Within r2SCAN+U, rhombohedral Co₂Fe₃TiP₆O₂₄ [R3] is found to have a VBM offset between the two spin channels of 0.08 eV and an opposite-spin conduction band edge above the CBM of 2.57 eV.

TmCuW2O8 [P2/c] was studied in hybrid DFT (HSE06) (remark: 4f moments left out), where its magnetic moment equals 0.00 μB per atom.

As measured, C14H24Si2 (C2/m) has a volume of 10.27 Å³/atom (173 K, diffraction). monoclinic C₁₄H₂₄Si₂ [C2/m] was studied in HSE06+D3, where its volume per atom equals 9.8 A^3/atom.

Within hybrid DFT (HSE06), Cl(O) in amorphous Y–O (40 at.% Y and 60 at.% O) (mean across sites) (remark: this method missed its lab check; a learned potential made the glass; only 2 of 6 sites gave a value) is found to have a vertical charge transition level above the VBM, charge 0 to +1 of 3.40 eV and a vertical trap depth below the conduction band edge for q = 0 → +1 of 1.86 eV.

tetragonal Au₃AgBa₂Ge₄ [P4̄m2] was studied in DFT (r2SCAN), where its imaginary dielectric function ε2 (interband only) at 3 eV equals 11 and its imaginary dielectric function ε2 (interband only) at 5 eV equals 7.2.

Within HSE06 with spin–orbit coupling, holes in 2H-plumbous iodide [P3̄m1] is found to have a S (600 K, doping 1e+18 cm⁻³) of 648 μV/K, a S (600 K, doping 1e+19 cm⁻³) of 453 μV/K, a S (600 K, doping 1e+20 cm⁻³) of 276 μV/K and a S (600 K, doping 1e+21 cm⁻³) of 135 μV/K.

Within r2SCAN+U, orthorhombic Mn₂Co₂MgO₈ [Imm2] is found to have a hole eff. mass (c direction) of 2.5 mₑ, a mh* (∥ a) of 2.9 mₑ and a hole effective mass along the b axis of 6.6 mₑ.

trigonal In₂Nb₃TaC₂ [P3m1] was studied in DFT (r2SCAN), where its spectral reflectance R(λ) at 450 nm equals 51 %, its spectral reflectance R(λ) at 550 nm equals 46 %, its spectral reflectance R(λ) at 633 nm equals 46 % and its spectral reflectance R(λ) at 650 nm equals 46 %.

Within DFT (r2SCAN), Hf5MnCo4 [P4/mmm] is found to have an elastic constant C11 of 288 GPa, an elastic constant C12 of 89.8 GPa, an elastic constant C13 of 93.9 GPa, an elastic constant C33 of 269 GPa, an elastic constant C44 of 72.8 GPa and an elastic constant C66 of 75.6 GPa.

orthorhombic GaSc₃O₆ [Cmc2₁] was studied in r2SCAN shifted to the HSE06 gap, where its direct optical absorption onset E_onset at 1 μm⁻¹ equals 6.09 eV, its theoretical absorption onset energy minus bandgap equals 0.25 eV, its direct optical absorption onset E_onset at 10 μm⁻¹ equals 6.21 eV, its direct optical absorption coefficient α at λ = 589 nm equals 0.00 per μm and its ideal solar cell efficiency for a 0.5 μm thick absorber with direct absorption only equals 0.0 %.

Within DFT (LDA), cubic PtFe₂ [Fd3̄m] (spin arrangement: tetrahedral) is found to have an average DOS within approximately ±0.2 eV of the Fermi level of 1.363 states/eV per atom, a largest local spin magnetic moment μ_spin of 1.777 μ_B and an energy difference E − E(ferromagnetic start) of 143.2 meV per Fe atom.

Within hybrid DFT (HSE06), Cuᵢ in tetragonal platinous sulfide (PtS) [P4₂/m] is found to have an ε(0/1+) − Ev of 1.21 eV and an Ec − ε(0/1+) of 0.04 eV.

Within r2SCAN+rVV10, amorphous Ti74Nb20Pb6 oxide (remark: a learned potential made the glass) is found to have a high-frequency relative permittivity (ε∞) of 5.54 and a static permittivity εs of 32.2.

monoclinic InSbTe₃ [P2₁/m] was studied in r2SCAN+rVV10, where its phonon free energy at 50 K equals 15 meV/atom, its phonon free energy at 100 K equals 7 meV/atom, its phonon free energy at 200 K equals -26 meV/atom, its phonon free energy at 298 K equals -70 meV/atom, its phonon free energy at 600 K equals -250 meV/atom and its phonon free energy at 1000 K equals -549 meV/atom.

orthorhombic rubidium bisulfide (RbHS) [Cmc2₁] (at 3 gigapascals) was studied in DFT (r2SCAN), where its volume per atom equals 21.9 A^3/atom.

Within DFT (r2SCAN), orthorhombic IrNiSi₂ [Pmc2₁] is found to have a g(EF) of 0.31 per eV per atom.

Within DFT (r2SCAN), Ag2MnSnS4 [I-42m] is found to have a u_rms of S along c at 298 K of 0.127 angstrom and a S RMS displacement ⊥ c at 298 K of 0.135 angstrom.

As(Si) in chalcopyrite zinc silicon diarsenide was studied in r2SCAN with HSE06 band edges, where its photoluminescence linewidth at 300 K for recombination of a valence-band hole with the defect in charge state 0 equals 0.21 eV.

orthorhombic TcBa₂NaN₄ [Pmmn] was studied in r2SCAN shifted to the HSE06 gap, where its refractive index for 589 nm light polarised parallel to the a-axis equals 2.46, its n (E ∥ b, λ = 589 nm) equals 2.59 and its n (E ∥ c, λ = 589 nm) equals 2.48.

C16H13NO3S2 [P21] was studied in r2SCAN+rVV10, where its mean Bader effective charge QB of C equals 0.02 e, its mean Bader effective charge QB of H equals 0.11 e, its mean Bader effective charge QB of O equals -1.32 e, its mean Bader effective charge QB of N equals -1.41 e and its mean Bader effective charge QB of S equals 1.80 e.

Within r2SCAN+rVV10, a (311) slab of cubic RhOsSc₂ [Fm3̄m] is found to have a workfunction of 3.62 eV.

rhombohedral CoMn₃Nb₂ [R3̄m] was studied in DFT (r2SCAN), where its ρλ along the worst axis equals 24.9 ×10⁻¹⁶ Ω m².

Cr migration by the interstitial mechanism in ZnSe (zinc-blende, charge +2, unpaired electrons: 4) was studied in hybrid DFT (HSE06) (remark: this method missed its lab check), where its migration energy for three-dimensional diffusion equals 0.76 eV.

tetragonal AlGaBaSe₄ [P4/nbm] (-0.75% (001) biaxial strain) was studied in rVV10 (remark: without LO-TO splitting), where its highest-frequency Γ mode without LO–TO splitting equals 368 1/cm.